DFT-r2SCAN gives NiScS₂ in P3m1, #156 a magnetization M of 0.20 μB per atom.
r2SCAN+rVV10 gives PuBr2Cl4 in C2/m a magnetization M of 0.57 μB per atom.
DFT-r2SCAN gives BaAg₈ in Cmmm, #65 a magnetization M of 0.00 μB per atom.
r2SCAN+U predicts that copper(II) oxide in Pnma, #62 has a magnetization M of 0.00 μB per atom.
r2SCAN+rVV10 gives InSn₃As in P4̄2m, #111 a magnetization M of 0.00 μB per atom.
DFT-PBEsol gives TiCoGe in P6̄2m, #189 ((0001) biaxial strain, ε = +3.6%) a magnetization M of 0.19 μB per atom.
DFT-HSE06 gives FeB-type manganese monoboride in Pnma, #62 a magnetization M of 1.57 μB per atom. Experiment gives it a saturation moment per atom of 0.96 μB (extrapolated to 0 K).
DFT-PBEsol predicts that nickel(II) oxide in Cmce, #64 (at the lattice parameters of CuO) has a magnetization M of 0.66 μB per atom.
DFT-r2SCAN gives titanium sesquisulfide in C2/m, #12 a magnetization M of 0.00 μB per atom.
LDA (VWN) predicts that InMn₂Rh₃ in P4/mmm, #123 (-1.6% [001] uniaxial strain) has a magnetization M of 1.36 μB per atom.
DFT-r2SCAN predicts that Nb₂MoB₆ in P6/mmm, #191 has a magnetization M of 0.00 μB per atom.
r2SCAN+rVV10 gives C₁₅H₁₁I₂MnN₃ in C2/c, #15 a magnetization M of 0.00 μB per atom.
r2SCAN+rVV10 predicts that Ag2MnSbSe4 in Pmn21 has a magnetization M of 0.51 μB per atom.
DFT-r2SCAN predicts that AmMo₂O₇F in P2/c, #13 has a magnetization M of 0.00 μB per atom.
DFT-r2SCAN predicts that CeScS3 in Pnma has a magnetization M of 0.00 μB per atom.
r2SCAN+rVV10 gives LaPuNIBr₂ in C2/m, #12 a magnetization M of 0.00 μB per atom.
DFT-HSE06 gives TaMoO₄ in I4₁md, #109 a magnetization M of 0.00 μB per atom.
DFT-r2SCAN predicts that Mg₁₄FeSn in Amm2, #38 has a magnetization M of 0.00 μB per atom.
DFT-r2SCAN gives UHSe in P-6m2 a magnetization M of 1.00 μB per atom.
DFT-r2SCAN gives CoBe₂B in Pnma, #62 a magnetization M of 0.00 μB per atom.
DFT-r2SCAN predicts that K₈Sb₂Se in P3m1, #156 has a magnetization M of 0.00 μB per atom.
DFT-r2SCAN gives Ti₂WPd in P4/mmm, #123 a magnetization M of 0.00 μB per atom.
PBE0 predicts that chromite (FeCr₂O₄) (remark: in its own antiferromagnetic order) has a magnetization M of 0.00 μB per atom. When FeCr2O4 (Fd-3m) is measured, the saturation moment per atom is 0.12 μB (spinel, 4 K).
DFT (LDA) predicts that ZrFeNi₂Pd₂ in Imm2, #44 has a magnetization M of 0.60 μB per atom.
DFT-r2SCAN gives TaV₂Mo in P4/mmm, #123 a magnetization M of 0.00 μB per atom.
r2SCAN+U predicts that RbSrUCl₆ in P3̄1c, #163 has a magnetization M of 0.33 μB per atom.
r2SCAN+U predicts that ZnFeCrO₄ spinel in Imma, #74 has a magnetization M of 0.29 μB per atom.
HSE06+D3(BJ) predicts that NbVSe₄ in Pm, #6 has a magnetization M of 0.33 μB per atom.
DFT-r2SCAN gives LiPN₂ in Pca2₁, #29 a magnetization M of 0.00 μB per atom.
DFT-r2SCAN gives YCo3ZnB in P6/mmm a magnetization M of 0.37 μB per atom.
DFT-r2SCAN gives Ag₃RuF₈ in C222, #21 a magnetization M of 0.00 μB per atom.
DFT-r2SCAN gives EuPd₃S₄ in Pm3̄n, #223 a magnetization M of 0.82 μB per atom. Measurements on EuPd3S4 (Pm-3) find a saturation moment per atom of 0.4625 μB (in a saturating field, magnetisation below 3 K).